Calculated properties

HSE gives Cu2ZnGeTe2S2 (P21212, no. 18) a calculated band-gap energy of 0.9 eV.

TM predicts that Co4Sn (R-3m, no. 166) has a calculated band-gap energy of 0.0 eV.

HISS predicts that Cd5Se2Te3 (R3m, no. 160) has a calculated band-gap energy of 1.4 eV. When CdSe0.4Te0.6 (alloy) is measured, the band gap is 1.32 eV (minimum of gap versus composition).

r²SCAN gives IrGeTe4 (P2/m, no. 10) (cell parameters taken from IrSnTe4) a calculated band-gap energy of 0.0 eV.

HSE12 gives Rh2Pt4In7Sn (Pm, no. 6) (+1.6% [100] uniaxial strain) a calculated band-gap energy of 0.0 eV.

LDA gives SrGaP (P4/nmm, no. 129) (cell parameters taken from SrSnP) a calculated band-gap energy of 0.0 eV.

r²SCAN+rVV10 gives PdIn31Sn16Se16 (P2, no. 3) a calculated band-gap energy of 0.0 eV.

HSE predicts that wurtzite beryllium telluride has a calculated band-gap energy of 2.9 eV. Measurements on BeTe (F-43m) find a band gap of 2.8 eV.

r²SCAN+rVV10 gives Th2GeSe (I41/amd) a calculated band-gap energy of 0.0 eV.

HSE12 predicts that Co6NiPt (P4/mmm) (1 + 1 superlattice) has a calculated band-gap energy of 0.0 eV.

PBE0 predicts that Ba3Bi4O12 (P4/mmm, no. 123) has a calculated band-gap energy of 0.0 eV.

PBE0 gives Ga5P3As2 (I-4m2) (on the lattice of In5P3As2) a calculated band-gap energy of 0.5 eV. In experiments on unstrained GaAs0.4P0.6 (alloy, F-43m), the band gap is 2.1 eV (300 K).

HSE gives Be2Zn3Se3TeS (Cm, no. 8) a calculated band-gap energy of 3.0 eV.

HSE gives Tl2SrPuS4 (P2/m, no. 10) a calculated band-gap energy of 0.8 eV.

HSE predicts that Fr2KAt3 (P-3m1, no. 164) has a calculated band-gap energy of 3.8 eV.

HSE gives Nb5Bi(100) surface (Cmmm, no. 65) (9.2 Å slab) a calculated band-gap energy of 0.0 eV.

GW (G0W0 from PBE) gives GeSi3 (P-4m2, no. 115) (P = 6 GPa) a calculated band-gap energy of 0.7 eV.

HSE predicts that Au2MgZnAs2 (P-4m2, no. 115) has a calculated band-gap energy of 0.0 eV.

r²SCAN predicts that Lu2FeAl4Ge2 (I4/mmm, no. 139) has a calculated band-gap energy of 0.0 eV.

r²SCAN gives AuCu3-type GdSn3 a calculated band-gap energy of 0.0 eV.

r²SCAN predicts that Y4TeS3 (P63/mmc, no. 194) has a calculated band-gap energy of 0.0 eV.

r²SCAN gives Hf6Ge (Cm, no. 8) a calculated band-gap energy of 0.0 eV.

MS-PBEl gives Mg4Au2Sn(0001) surface (R-3m, no. 166) (7.7 Å slab) a calculated band-gap energy of 0.0 eV.

r²SCAN predicts that Cu2PtSi (Cmcm, no. 63) has a calculated band-gap energy of 0.0 eV.

HSE predicts that Mg2Pd8Si (Immm, no. 71) has a calculated band-gap energy of 0.0 eV.

PBE0-1/3 predicts that CaCdC2O6 (R-3, no. 148) has a calculated band-gap energy of 7.2 eV.

HSE predicts that Li4TaNb3O12 (R3, no. 146) has a calculated band-gap energy of 5.0 eV. In experiments on LiNb0.75Ta0.25O3 (alloy, R3c), the band gap is 4.1 eV (diffuse reflectance).

r²SCAN predicts that LaNiAl (P-6m2) has a calculated band-gap energy of 0.0 eV. In the lab, LaNiAl (phase not stated) shows a band gap of 0 eV (a metal, no gap).

HSE gives Y2ZrTe4 (C2/m, no. 12) a calculated band-gap energy of 0.0 eV.

r²SCAN gives GaSbO4 (F-43m) a calculated band-gap energy of 2.8 eV.

r²SCAN+U predicts that BaCuHg2F8 (P-1, no. 2) has a calculated band-gap energy of 2.5 eV.

vdW-DF-cx gives LaInAl (P63/mmc, no. 194) a calculated band-gap energy of 0.0 eV.